{"compound": "CaY2Al2", "space_group": "P4/mbm", "method": "r²SCAN", "bare plasma frequency ω_pl [eV]": 2.58, "Fermi-surface rms average of v_F [×10⁵ m/s]": 3.42, "electrical resistivity times electron MFP [×10⁻¹⁶ Ω m²]": 27.9, "lowest free-carrier plasma energy [eV]": 1.85, "largest principal plasma frequency [eV]": 3.62, "resistivity scaling figure of merit ρλ for the best axis [×10⁻¹⁶ Ω m²]": 16.0}
{"compound": "MoSeTe", "system": "substitutional phosphorus on the tellurium site (PTe) in a sheet, 1/12 substitution", "method": "HSEsol", "remark": "doubtful", "electron affinity (EA) [eV]": 4.8}
{"compound": "K3Na2SnAs3", "space_group": "Cmce", "method": "r2SCAN+rVV10", "B_0 [GPa]": 23}
{"compound": "Sc6BS5", "space_group": "C2/m", "method": "r²SCAN", "stiffness coefficient c11 [GPa]": 191, "stiffness coefficient c12 [GPa]": 50.6, "stiffness coefficient c13 [GPa]": 63.2, "stiffness coefficient c22 [GPa]": 191, "stiffness coefficient c23 [GPa]": 62.2, "stiffness coefficient c33 [GPa]": 180}
{"compound": "Cu2CdSiS4", "space_group": "Pmn2_1, orthorhombic", "system": "at the r²SCAN equilibrium geometry", "method": "HISS", "calculated E_gap [eV]": 2.9, "experiment": "band gap = 2.52 eV (powder, UV/Vis/NIR diffuse reflectance)"}
{"compound": "TiTaFe2", "space_group": "P4/mmm, tetragonal", "method": "r²SCAN", "volume per atom [Å^3/atom]": 14}
{"compound": "Pd5Ag7", "space_group": "C2/m, monoclinic", "method": "r²SCAN", "Im ε_inter at ħω = 0.5 eV": 41, "Im ε_inter at ħω = 0.75 eV": 23, "Im ε_inter at ħω = 1 eV": 21, "Im ε_inter at ħω = 1.25 eV": 20, "Im ε_inter at ħω = 1.5 eV": 18, "Im ε_inter at ħω = 2 eV": 15}
{"compound": "Nb2Co2GaAs", "space_group": "I-42d, tetragonal", "method": "HSE06", "volume per atom [Å^3/atom]": 15}
{"compound": "Rb2S(110) on a GaAs(100) substrate, lattice match 2", "method": "r2SCAN+rVV10", "work of separation (WoS) [J/m^2]": 0.676, "shortest nearest-neighbour distance across the interface [Å]": 2.24, "dipole potential step across the interface [eV]": -1.92}
{"compound": "Zr4In2N", "space_group": "I4_1/amd, tetragonal", "method": "r²SCAN", "Re(ε) at 633 nm": 6.5, "ε_2 at 633 nm": 24}
{"compound": "Mo2S3", "space_group": "P2_1/m, monoclinic", "method": "vdW-DF3-opt2", "formation energy from the elements [eV/atom]": -0.8, "experiment": "formation enthalpy = -410.2 kJ/mol (298 K)"}
{"compound": "Ta(110) on a PbClF(001) substrate", "method": "r2SCAN+rVV10", "remark": "this method failed a lab check: work of separation", "work of separation (WoS) [J/m^2]": 1.04}